Q: What does GGA-PBE give for Ti3NbN4 in P4/mmm, #123?
A: The electronic density of states near the Fermi level (within about 0.2 eV) is 0.423 states/eV per atom.

Task: estimate the r²SCAN result for BaOs2P2 in I4/mmm, #139.
Answer: lowest principal value of ρe-ph at 300 K from the r2SCAN functional 22.88 μΩ cm

Q: What does GGA-PBEsol give for KAcZr2O6 in Cm, #8?
A: The D_calc is 6.44 g/cm³.

Q: What does PBEsol+DMFT at 600 K with a fixed double counting, paramagnetic give for Sr2CoH6 in Fm-3m, #225 (double counting: fixed, kelvin: 600)?
A: The band gap of the paramagnetic state from DMFT is 0.0 eV, the mass renormalisation factor within DMFT is 1.3, the DMFT electronic specific heat coefficient per formula unit is 4.8 mJ/(mol K²), the largest long-lived local moment along one axis in paramagnetic DMFT is 0.2 Bohr magnetons and the largest unscreened (instantaneous) local moment along one axis within DMFT is 1.25 Bohr magnetons.

Task: estimate the LDA result for SrCdO2 in P4/mmm, #123 (remark: doubtful: it includes the strain energy of another functional's geometry).
Answer: mixing energy relative to CdO and SrO in the Fm-3m structure 41.37 meV/atom

Task: estimate the HSE result for Sr3Ta2O8 in R-3m.
Answer: computed band gap 5.74 eV

Experimentally, KCoO2 (tetragonal, P4/nmm) has a density of 3.65 g/cm³ (powder, directly measured, not X-ray density).
Q: What does r2SCAN+U give for KCoO2 in P4_12_12, #92?
A: The D_calc is 3.53 g/cm³.

Q: What does r²SCAN give for Li2TbTl in Fm-3m, #225?
A: The D_calc is 7.89 g/cm³, the decomposition energy ΔEd (compound minus competing phases) is -9 meV/atom and the total density of states (TDOS) at EF is 0.19 per eV per atom.

In the lab, unstrained ZnS (P63mc) shows an electron mass of 0.28 m_e (experimental value quoted from Madelung's 1992 compilation).
Task: estimate the GLLB-SC result for wurtzite ZnS in P63mc (+2% biaxial strain in the (0001) plane).
Answer: CBM effective mass 0.20 m₀

Q: What does GGA-PBEsol give for In2BiP in P4mm, #99?
A: The volume is 25.5 Å3/atom.

Task: estimate the r2SCAN+U result for RbFeSi2O6 in P1, #1.
Answer: volume 16.1 Å3/atom

Q: What does r²SCAN give for RbAl2F7 in P4/mmm, #123?
A: The volume is 13.0 Å3/atom.

Q: What does PET-OMAD-S (machine-learned potential) give for Sb4C3 in R-3m, #166?
A: The volume is 18.5 Å3/atom.

Task: estimate the r²SCAN result for Zr4PtCu in I422, #97.
Answer: volume 19.6 Å3/atom

Q: What does r2SCAN+rVV10 give for K2HfSe3 in R-3?
A: The magnetic moment is 0.00 μB/atom.

In experiments on LiI (Fm-3m), the volume is 27.00 Å³/atom (diffraction).
Q: What does GGA-PBEsol give for rock-salt LiI?
A: The volume is 25.7 Å3/atom.

Q: What does RPBE give for CuTiS2 in P-3m1, #164?
A: The volume is 15.9 Å3/atom.

Q: What does GGA-PBEsol give for the (010) facet of Pb4SSeTe2 in C2/m, #12 (film 4.4 angstroms in thickness)?
A: The mean distance to the closest neighbouring atom is 2.825 Å, the extent of the slab's atomic coordinates along the surface normal is 2.311 Å and the shortest interatomic distance is 2.696 Å.

Q: What does optB88-vdW give for the neutral V_Ge defect (site 3 of 7) in ordered Ge0.875Si0.125 in R3m, #160 (32-atom cell, Ge-rich growth conditions) (remark: doubtful: it includes the strain energy of another functional's geometry)?
A: The defect formation energy is 1.57 eV.

Task: estimate the WC result for ordered Ga0.5Al0.5P in P-4m2, #115 (biaxial ε∥ = -1%, (001) plane).
Answer: volume 20.4 Å3/atom

Q: What does r2SCAN+rVV10 give for TaNCl in P2_1/m, #11?
A: The volume is 17.2 Å3/atom.

Task: estimate the r²SCAN result for Th2Al in I4/mcm, #140.
Answer: bulk modulus B 70 GPa

Experiment gives NiO(OH) (β) a density of 4.62 g/cm³ (powder, X-ray diffraction).
Task: estimate the r2SCAN+U+rVV10 result for NiO(OH) in Cm, #8.
Answer: D_calc 4.71 g/cm³ and decomposition energy ΔEd (compound minus competing phases) 45 meV/atom

Q: What does r²SCAN give for HgSc2F8 in C2/m, #12?
A: The enthalpy of formation is -3.48 eV atom⁻¹.

Q: What does GGA-PBE give for the Ca_Rb defect in RbBr in Immm, #71 (+3% biaxial strain in the (110) plane, 1/16 doping)?
A: The ΔE_sub is 1.26 eV.

Measurements on EuMgF4 (Cmcm) find a density of 5.21 g/cm³ (X-ray density, X-ray powder diffraction).
Task: estimate the r2SCAN+rVV10 result for EuMgF4 in Cmc2_1, #36.
Answer: D_calc 5.34 g/cm³, decomposition energy ΔEd (compound minus competing phases) 22 meV/atom and E_coh 5.28 eV atom⁻¹

Task: estimate the r2SCAN+rVV10 result for K2Pd3O4 in Fddd, #70.
Answer: D_calc 5.20 g/cm³, decomposition energy ΔEd (compound minus competing phases) 92 meV/atom and E_coh 3.85 eV atom⁻¹

Task: estimate the LDA result for ordered Cd0.5Zn0.5O in P3m1, #156.
Answer: volume 13.4 Å3/atom

Q: What does GGA-PBEsol give for ZrV4As2 in P4_2/mnm, #136?
A: The enthalpy of formation is -0.53 eV atom⁻¹.

In the lab, unstrained W (Im-3m) shows an electron–phonon coupling constant of 0.28 (empirical, from tunnelling, Tc and specific heat). In the lab, unstrained W (bcc, Im-3m) shows a resistivity of 5.3 μΩ cm (273 K) and a resistivity of 5.6 μΩ cm (298 K).
Task: estimate the GGA-PBEsol result for bcc W (-3% biaxial (001) strain at constant perpendicular cell length).
Answer: ρph(300 K) in the ab plane 4.131 μΩ cm, c-axis resistivity due to electron-phonon scattering at 300 K 4.332 μΩ cm, electron-phonon coupling constant λ 0.298 and electron mean free path λ (300 K) 18.50 nm

Q: What does r²SCAN give for the (120) facet of ScOF in Fddd, #70?
A: The surface energy σ is 1.07 J/m².

Q: What does r²SCAN give for Li2BaGeSe4 in I-42m, #121?
A: The magnetic moment is 0.00 μB/atom.